Calculated properties

compound	symmetry	case	theory	remark	result	experiment
Co4Ga3Al(001) surface	P4/mmm, tetragonal	top layer a half-occupied layer of Ga, then Co, Ga, Co and Al	r²SCAN	-	work function 4.42 eV	-
Na3Sc2PuS6	C2/m, monoclinic	-	r²SCAN	-	CBM effective mass 28.00 m_0	-
Tl5AsS4Cl2	Amm2	-	r2SCAN+rVV10 shifted to the HSE06 gap	-	calculated optical absorption onset relative to Eg 0.23 eV; direct-transition absorption onset at α = 10 × 10⁴ cm⁻¹ 2.48 eV; direct contribution to the absorption coefficient at 589 nm 0.18 per μm; ideal solar cell efficiency for a 0.5 μm thick absorber with direct absorption only 17.2 %	-
interface of β-Ga2O3 with β-Al1.25In0.5Ga0.25O3 on a (010) β-Al0.5Ga1.5O3 substrate	-	-	a dielectric-dependent hybrid with spin–orbit coupling	-	Ec(β-Al1.25In0.5Ga0.25O3) - Ec(β-Ga2O3) 0.343 eV; calculated energy gap of β-Ga2O3 5.159 eV; calculated energy gap of β-Al1.25In0.5Ga0.25O3 5.639 eV	-
Tl2Hg2RhO6	C2/m, monoclinic	-	r²SCAN	-	calculated electronic band gap Eg with SOC included 0.00 eV	-
Tm2BiO2	I4/mmm	(102) surface	r²SCAN	-	work function 3.64 eV	-
Cu2PtNiAl4	Pmmm, orthorhombic	-	LDA	-	N(E) within ~0.4 eV of EF 0.247 states/eV per atom	-
YAlSe3	Ama2, orthorhombic	-	r2SCAN+rVV10	-	vertical distance between the top and bottom atoms of a layer 7.84 Å; interlayer spacing in the crystal 10.93 Å; nearest atom-pair distance across the interlayer gap 3.72 Å	-
NbV2Se2S4	P3m1, trigonal	-	r2SCAN+rVV10	-	per-atom electron population of the occupied Nb(4d) states 4.1; per-atom electron population of the occupied V(3d) states 3.7; V 3d-band center vs. EF (occupied states) -2.75 eV; per-atom electron population of the occupied Se(4p) states 4.2; Se 4p-band center vs. EF (occupied states) -2.88 eV; per-atom electron population of the occupied S(3p) states 4.4	-
hexagonal Laves phase ScFe2	P63/mmc, hexagonal	-	PBE0	-	total magnetic moment per atom 1.31 μ_B/atom	net moment = 0.773 μB/atom (at 4 K, from magnetisation isotherms, on a powder)
Rh2GeAs	Pmc21	-	r²SCAN	-	single-crystal elastic constant C11 256 GPa; single-crystal elastic constant C12 137 GPa; single-crystal elastic constant C13 121 GPa; single-crystal elastic constant C22 261 GPa; single-crystal elastic constant C23 121 GPa; single-crystal elastic constant C33 334 GPa	-
Mo3Ni2	C2/m, monoclinic	-	GGA-PBEsol	-	bulk modulus B 266 GPa	-
BiTa7O19	P-6c2, hexagonal	-	r²SCAN	-	powder d_eff 1.01 pm/V; maximum second-order NLO coefficient d for co-polarized fundamental and SH waves 1.46 pm/V; Miller's delta 0.011 pm/V	-
Na2UW2O10	P-1, triclinic	electrons in the conduction band	HSE06 with spin–orbit coupling	The electrons are so heavy that they may hop rather than move in bands, which the calculation assumes	thermopower S with 1e+18 carriers/cm³ at 900 K -809 uV/K; thermopower S with 1e+19 carriers/cm³ at 900 K -611 uV/K; thermopower S with 1e+20 carriers/cm³ at 900 K -412 uV/K; thermopower S with 1e+21 carriers/cm³ at 900 K -209 uV/K	-
La2NiIr3Ge4	P-4m2, tetragonal	-	r²SCAN	-	theoretical density 10.8 g/cm^3	-
C12H11ClN2O	P21, monoclinic	-	r2SCAN+rVV10	-	electron density-of-states effective mass 18 m_0; effective DOS Nc (T = 300 K) 1.9e+21 cm⁻³; CB1–CB2 separation 0.00 eV; hole effective mass mp* 9.1 m_0; DOS effective mass m*_DOS (holes) 7.6 m_0; valence-band effective DOS at 300 K 5.3e+20 cm⁻³	-